First-principles data

CaPdAl3 [P21/m] | r²SCAN | mean atomic volume: 19 Å³ per atom
HfInRu<sub>2</sub> [Fm-3m, cubic] | PET-OMat-S (machine-learned potential) | mean atomic volume: 17 Å³ per atom
Cr<sub>2</sub>MoSe<sub>4</sub>Te<sub>2</sub> [P3m1, trigonal], P = 1.5 GPa | r²SCAN+rVV10 (remark: not the ground state; doubtful) | mean atomic volume: 21 Å³ per atom
B<sub>2</sub>Ru<sub>3</sub>Y [P6/mmm, hexagonal] | r²SCAN | mean atomic volume: 13 Å³ per atom; vs measured: volume = 13.13 Å³/atom (diffraction)
Zn4SnGeO8 [C2/m] | r²SCAN | mean atomic volume: 11 Å³ per atom
Al2TeS4 [I4/m] | r²SCAN | mean atomic volume: 24 Å³ per atom
Mg<sub>2</sub>PtSi [P6<sub>3</sub>/mmc, hexagonal] | r²SCAN | mean atomic volume: 17 Å³ per atom; vs measured: volume = 16.73 Å³/atom (diffraction)
Bi<sub>2</sub>KNbO<sub>6</sub> [C2/m, monoclinic] | r²SCAN+rVV10+SOC | mean atomic volume: 16 Å³ per atom
B<sub>4</sub>CdMg [Pmmm, orthorhombic] | HSE | mean atomic volume: 10 Å³ per atom
C<sub>2</sub>CdGaNb<sub>4</sub> [P-6m2, hexagonal] | r²SCAN | mean atomic volume: 15 Å³ per atom
MoTaW<sub>4</sub> [P-1, triclinic] | BEEF-vdW | mean atomic volume: 16 Å³ per atom
C<sub>8</sub>H<sub>4</sub>ClF<sub>3</sub>N<sub>4</sub> [P2<sub>1</sub>2<sub>1</sub>2<sub>1</sub>, orthorhombic] | r²SCAN+rVV10 | mean atomic volume: 11 Å³ per atom
Sr2RhAl [R3m] | MACE-MPA-0 (machine-learned potential) | mean atomic volume: 33 Å³ per atom
AlGa<sub>2</sub>Mg [Pnma, orthorhombic] | r²SCAN | mean atomic volume: 18 Å³ per atom
MgSe<sub>4</sub>SiTl<sub>2</sub> [I-42m, tetragonal] | r²SCAN | mean atomic volume: 27 Å³ per atom
ε-iron monosilicide | GGA-PBE | mean atomic volume: 11 Å³ per atom